r2SCAN meta-GGA run on monoclinic Ti2ZrO6 in #8 finished: elastic constant (C44) = 50.1 GPa, elastic constant (C55) = 93.5 GPa, elastic constant (C66) = 40.9 GPa, elastic constant (C15) = 13.4 GPa, elastic constant (C25) = -18.2 GPa, elastic constant (C35) = -34.1 GPa
r2SCAN + SOC run on HfCo4In in F-43m finished: orbital moments (spins along a, Hf) = -0.024 μB, orbital moments (spins along a, Co) = 0.094 μB, orbital moments (spins along a, In) = -0.002 μB
r2SCAN meta-GGA run on Ca8AsP5 in I-4 finished: volume = 23.9 Å³/atom
r2SCAN meta-GGA run on Ca2PdPt2 in Immm finished: phonon energy below which half of the resistivity at 77 K lies = 9.6 meV
r2SCAN meta-GGA run on CaNi9Si2 in I41/amd finished: colour CIELAB (L*) = 84, colour CIELAB (a*) = 0.00, colour CIELAB (b*) = 1, colour CIELAB (C*) = 1
r2SCAN+SOC run on monoclinic BiAu5F8 in #12 (remark: doubtful: it includes the strain energy of another functional's geometry) finished: energy of formation = -1.00 eV/atom
r2SCAN meta-GGA run on monoclinic Sn2Au3Ag4 in #12 finished: unscreened plasma energy of free electrons = 6.31 eV, least unscreened plasma energy over polarisations = 5.69 eV, plasmonic quality −ε1/ε2 at 633 nm = 1.5, sunlight absorbed by an opaque piece = 21 %, daylight through a 10 nm film = 28 %, width of hyperbolic range = 0.00 eV
r2SCAN meta-GGA run on monoclinic Ni3Ge4 in #12 finished: interband ε2 (3 eV) = 15, interband ε2 (5 eV) = 12
r2SCAN meta-GGA run on Mg2Pt9Ge in P4/mmm finished: mean interband ε2 from 800 to 2500 nm = 34
r2SCAN meta-GGA run on trigonal Al6PdY2 in #164 finished: resistivity times mean free path along worst axis = 18.9 ×10⁻¹⁶ Ω m²
HSE06 hybrid DFT run on monoclinic Ta2Ba4O9 in #15 finished: static permittivity = 62.0
r2SCAN meta-GGA run on orthorhombic RuSnLiO4 in #74 finished: electrons per atom (filled shells, Sn 5s) = 0.7, band centre from the Fermi level (filled shells, Sn 5s) = -7.72 eV, electrons per atom (filled shells, Sn 5p) = 0.9, band centre from the Fermi level (filled shells, Sn 5p) = -6.06 eV, electrons per atom (filled shells, Ru 4d) = 6.3, band centre from the Fermi level (filled shells, Ru 4d) = -2.52 eV
r2SCAN meta-GGA run on FexMn1−xSi (x = 0.25) in #198, disordered solid solution finished: volume = 11.6 Å³/atom
r2SCAN meta-GGA run on tetragonal W3B2 in #127 finished: field gradient Vzz (B) = 0.50 ×10²¹ V/m², field gradient's asymmetry (B) = 0.33, quadrupole coupling size (B) = 0.493 MHz, highest NQR line (B) = 0.251 MHz
HSE06+D3 run on orthorhombic CsScSe2O6 in #62 finished: lattice constant a = 17.346 Å, lattice constant b = 5.595 Å, lattice constant c = 6.870 Å; vs expt.: a = 17.48, b = 5.604, c = 6.992 Å (298 K, diffraction, on the paper's own axes)
r2SCAN meta-GGA run on rhombohedral Ti5CS4(01-15) in #166 finished: work function = 3.45 eV